Cu7Pt (Fm-3m); r2SCAN meta-GGA; max. phonon frequency 264 cm-1; mean phonon frequency 163 cm-1; Debye temperature from the mean lattice vibrational frequency 313 K; largest phonon band gap 0 cm-1; zero-point vibrational energy 30.3 meV atom⁻¹; specific isochoric heat capacity cv at T = 298 K 0.295 J/g·K
GaZr2Te4 (P2/m); r2SCAN+rVV10; normalized first moment of the occupied Te 5s projected density of states about EF -11.56 eV; Te 5p PDOS per atom integrated over occupied states 4.4; normalized first moment of the occupied Te 5p projected density of states about EF -3.13 eV
trigonal NbLiO3, uniaxially strained by +2.4% along [0001]; QSGW; calculated Eg 6.25 eV; vs experimental value: unstrained NbLiO3 (R3c): optical gap 3.91 eV (UV absorption edge at an absorption coefficient of 20 cm-1)
PbTiO3/KxAg1−xNbO3 (x = 0.5) interface grown on PbTiO3(001); a dielectric-dependent hybrid + spin-orbit coupling; ΔEv (PbTiO3 relative to K0.5Ag0.5NbO3) 0.653 eV; calculated energy gap of PbTiO3 2.467 eV; calculated energy gap of K0.5Ag0.5NbO3 2.703 eV
TiO2-II (Pbcn), Fe substituting for Ti, 1 in 8; PBEsol+DMFT; maximum dynamically screened moment of a d shell in the paramagnetic state 3.795 μ_B; highest instantaneous on-site magnetic moment of the d electrons 3.918 μ_B
CaNa2AsF (P4/mmm); r2SCAN meta-GGA; electron effective mass 0.32 m_e
ZnNi4Co2 (C2/m); HSE06 hybrid DFT; calculated Eg 0.00 eV
C13H12ClNO (P21); r2SCAN+rVV10; hole effective mass at 5° from the a axis 6.7 m_e; b-axis hole effective mass 17 m_e; hole effective mass at 5° from the c* axis 23 m_e
C6H16Cl2N2O3 (P21); r2SCAN+rVV10; average volume per atom 8.5 A^3/atom; vs experimental value: volume 8.79 Å³/atom (293 K, diffraction)
rocksalt ZrN; r2SCAN meta-GGA; Re(ε) at 633 nm -14; imaginary dielectric function ε2(633 nm) 1.4
Ba2TiNbO6 (P4/mmm); GGA-PBEsol; DOS near EF (about ±0.2 eV) 0.205 states/eV per atom
ordered Ba0.5Ca0.5 (Pmma); r2SCAN meta-GGA; saturation magnetic polarisation Js 0.008 T; degree of spin polarisation at the Fermi energy -3 %
LaBN2 (R-3m); PET-MAD-S 1.6 (machine-learned potential); average volume per atom 16.7 A^3/atom; vs experimental value: LaBN2 (P-1): volume 12.64 Å³/atom (diffraction)
SrZrB2O6(10-14) surface (R-3), O termination above O and SrZrB2O2, from the bulk band edges; HSE06 hybrid DFT; surface electron affinity 1.31 eV
monoclinic SrGeO3 (10-1) covered by cubic YSb (100); r2SCAN+rVV10 (remark: this method failed a lab check: work of separation); work of separation 0.89 J m⁻²
In8RhY2 (P4/mmm); r2SCAN meta-GGA; principal component of the electric field gradient at the yttrium site -0.31 ×10²¹ V/m²; (Vxx − Vyy)/Vzz at the Y site 0.00
ordered RuGe0.5Sn0.5 (P4/mmm); HSE06 hybrid DFT (remark: without LO-TO splitting); top zone-centre optical mode 262 cm-1
VSc2B5 (Cmcm); r2SCAN meta-GGA; average volume per atom 9.7 A^3/atom
cubic SrSe (100)/cubic RbH (100); r2SCAN+rVV10 with HSE06 band edges; ΔEv (SrSe relative to RbH) 0.104 eV; ΔEc (SrSe relative to RbH) -0.858 eV
MnF2 (P42/nmc); r2SCAN+U shifted to the HSE06 gap; long-wavelength refractive index 1.54; electronic contribution to the dielectric constant 2.38; real refractive index (589 nm) 1.55; optical birefringence (λ → ∞) 0.006; birefringence Δn at 589 nm 0.006; νd 73; vs experimental value: MnF2 (P42/mnm): size of the birefringence 0.029 (at 632 nm); MnF2 (rutile, P42/mnm): refractive index 1.476 (single crystal), electronic permittivity 2.25 (single crystal, along c, infrared reflectivity)
La3Ge7 (Cmmm); r2SCAN meta-GGA; average Bader volume of La 21.8 Å3; average Bader volume of Ge 24.4 Å3
6H-BaTcO3 (P63/mmc), at 600 K; r2SCAN meta-GGA; κL,a 2.9 W m-1 K-1; b-axis lattice thermal conductivity 2.9 W m-1 K-1; κph ∥ c 2.6 W m-1 K-1
Zr2AsTe (P63/mmc); r2SCAN meta-GGA; average interband contribution to Im(ε) in the 800–2500 nm range 28
ordered SrLa4Sn0.5Si2.5O13 (P1); r2SCAN meta-GGA; average volume per atom 14.4 A^3/atom
Bi2Ba4P (C2/m); r2SCAN+rVV10; closest Ba–P contact distance 3.18 Å; closest Ba–Bi contact distance 3.62 Å
AlAgTe2 (P-4m2); GGA-PBEsol; wavenumber of the lowest-lying optical phonon at the Brillouin zone centre (negative if imaginary) 39.30 cm-1
GaIrCoY2 (Imm2); r2SCAN + spin-orbit coupling; magnetization due to electron spin 0.12 T
SnBa2OS3 (Immm); r2SCAN meta-GGA (remark: without LO-TO splitting); top zone-centre optical mode 484 cm-1
Ti2W8Fe5 (P42/mnm), double counting: fixed, bands: pbesol, kelvin: 600; PBEsol+DMFT at 600 K with a fixed double counting, paramagnetic; DMFT bandgap Eg in the PM phase 0.0 eV; DMFT mass enhancement 1.77; Sommerfeld coefficient γ per formula unit from DMFT 88.6 mJ/(mol K²); maximum single-axis long-lived local moment of the paramagnetic phase from DMFT 0.96 μ_B; largest single-axis instantaneous local moment from dynamical mean-field theory 2.01 μ_B
tetragonal spinel NbZnLiO4; r2SCAN shifted to the HSE06 gap; n⊥c (λ = 589 nm) 2.08; refractive index along the c axis at 589 nm 2.09
ScPdAg (Cmcm); r2SCAN meta-GGA; elastic constant C44 33.7 GPa; elastic constant C55 47.4 GPa; elastic constant C66 57.4 GPa
Be3P2 (I-42d); r2SCAN+rVV10; magnetic moment 0.00 Bohr magnetons per atom